{"compound": "BaAg2S2", "space_group": "P-3m1", "system": "gap: HSE06, wavelength: 589, thickness: 500", "method": "r2SCAN with independent particles and HSE06's gap, at long wavelengths", "long-wavelength refractive index (IPA)": 2.47, "Δn(ω→0) in the IPA": 0.006}
{"compound": "CaMgGe", "space_group": "P4/nmm", "system": "gap: HSE06, wavelength: 1064, thickness: 500", "method": "r2SCAN with independent particles and HSE06's gap, at long wavelengths", "long-wavelength refractive index (IPA)": 3.91, "Δn(ω→0) in the IPA": 0.104}
{"compound": "Li2ZnSiS4", "space_group": "I-4", "system": "gap: HSE06, wavelength: 1030, thickness: 500", "method": "r2SCAN+rVV10 with independent particles and HSE06's gap, at long wavelengths", "long-wavelength refractive index (IPA)": 2.12, "Δn(ω→0) in the IPA": 0.013}
{"compound": "germylrubidium", "space_group": "Pnma", "system": "gap: HSE06, wavelength: 589, thickness: 500", "method": "r2SCAN+rVV10 with independent particles and HSE06's gap, at long wavelengths", "long-wavelength refractive index (IPA)": 1.90, "Δn(ω→0) in the IPA": 0.038}
{"compound": "Y2O2(O2)", "space_group": "C2/m", "system": "gap: HSE06, wavelength: 589, thickness: 500", "method": "r2SCAN+rVV10 with independent particles and HSE06's gap, at long wavelengths", "long-wavelength refractive index (IPA)": 1.92, "Δn(ω→0) in the IPA": 0.142}
{"compound": "BaMgAs2O7", "space_group": "P21/c", "system": "gap: G0W0, wavelength: 205, thickness: 500", "method": "r2SCAN+rVV10 with independent particles and G0W0's gap, at long wavelengths", "long-wavelength refractive index (IPA)": 1.65, "Δn(ω→0) in the IPA": 0.014}
{"compound": "cesium hexafluoroantimonate", "space_group": "R-3", "system": "gap: HSE06, wavelength: 589, thickness: 500", "experimental value": "refractive index = 1.406 (powder, at 589 nm, along c, grain immersion in white light)", "method": "r2SCAN with independent particles and HSE06's gap, at long wavelengths", "long-wavelength refractive index (IPA)": 1.44, "Δn(ω→0) in the IPA": 0.008}
{"compound": "calcium hydride fluoride", "space_group": "Pnma", "system": "gap: HSE06, wavelength: 589, thickness: 500", "method": "r2SCAN+rVV10 with independent particles and HSE06's gap, at long wavelengths", "long-wavelength refractive index (IPA)": 1.70, "Δn(ω→0) in the IPA": 0.012}
{"compound": "Ca3SbH(BH4)2", "space_group": "P21", "system": "gap: HSE06, wavelength: 589, thickness: 500", "method": "r2SCAN with independent particles and HSE06's gap, at long wavelengths", "long-wavelength refractive index (IPA)": 2.15, "Δn(ω→0) in the IPA": 0.025}
{"compound": "antimony sulfoiodide", "space_group": "C2/m", "system": "gap: own, wavelength: 589, thickness: 500", "experimental value": "SbSI (phase not stated): refractive index = 3.8 (single crystal, greatest principal value, typical value)", "method": "r2SCAN+D4 with independent particles and r2SCAN+D4's gap, at long wavelengths", "long-wavelength refractive index (IPA)": 3.14, "Δn(ω→0) in the IPA": 0.807}
{"compound": "SrSb", "space_group": "P63/mmc", "system": "gap: own, wavelength: 589, thickness: 500", "method": "r2SCAN with independent particles and r2SCAN's gap, at long wavelengths", "long-wavelength refractive index (IPA)": 3.34, "Δn(ω→0) in the IPA": 0.734}
{"compound": "Y2Cu2SeS3", "space_group": "P-1", "system": "gap: HSE06, wavelength: 589, thickness: 500", "method": "r2SCAN+D4 with independent particles and HSE06's gap, at long wavelengths", "long-wavelength refractive index (IPA)": 2.85, "Δn(ω→0) in the IPA": 0.092}
{"compound": "LuAP", "space_group": "Pnma", "system": "gap: G0W0, wavelength: 589, thickness: 500", "experimental value": "refractive index = 1.94 (298 K, Ce-activated)", "method": "r2SCAN with independent particles and G0W0's gap, at long wavelengths", "long-wavelength refractive index (IPA)": 1.87, "Δn(ω→0) in the IPA": 0.027}
{"compound": "Ba3Pb5S8", "space_group": "R3m", "system": "gap: own, wavelength: 589, thickness: 500", "method": "r2SCAN+rVV10 with independent particles and r2SCAN+rVV10's gap, at long wavelengths", "long-wavelength refractive index (IPA)": 2.87, "Δn(ω→0) in the IPA": 0.055}
{"compound": "ordered CsIn0.5Al0.5F3", "space_group": "Fm-3m", "system": "gap: HSE06, wavelength: 193, thickness: 500", "method": "r2SCAN with independent particles and HSE06's gap, at long wavelengths", "long-wavelength refractive index (IPA)": 1.64, "Δn(ω→0) in the IPA": 0.000}
{"compound": "Rb3Cu2Ti2Cl13", "space_group": "Pmm2", "system": "gap: HSE06, wavelength: 589, thickness: 500", "method": "r2SCAN+rVV10 with independent particles and HSE06's gap, at long wavelengths", "long-wavelength refractive index (IPA)": 2.20, "Δn(ω→0) in the IPA": 0.278}